{"compound": "NaAlSi", "space_group": "P4/nmm, no. 129", "system": "P = 2 GPa", "method": "DFT (PBEsol)", "calculated band gap [eV]": 0.00, "lab value": "NaAlSi (P4/nmm) at ambient pressure: band gap = 0 eV (a metal, no gap)"}
{"compound": "CsAgZrSe3", "space_group": "Cmcm", "method": "DFT (PBE)", "formation energy [eV per atom]": -1.07}
{"compound": "ScGaN2", "space_group": "P3m1, no. 156", "method": "GW (G0W0 from PBE)", "calculated band gap [eV]": 3.44}
{"compound": "phenacite-type Ge3N4", "system": "(0001) face, 7.7 Å thick film", "method": "HSE06@PBE", "surface electron affinity [eV]": 4.87}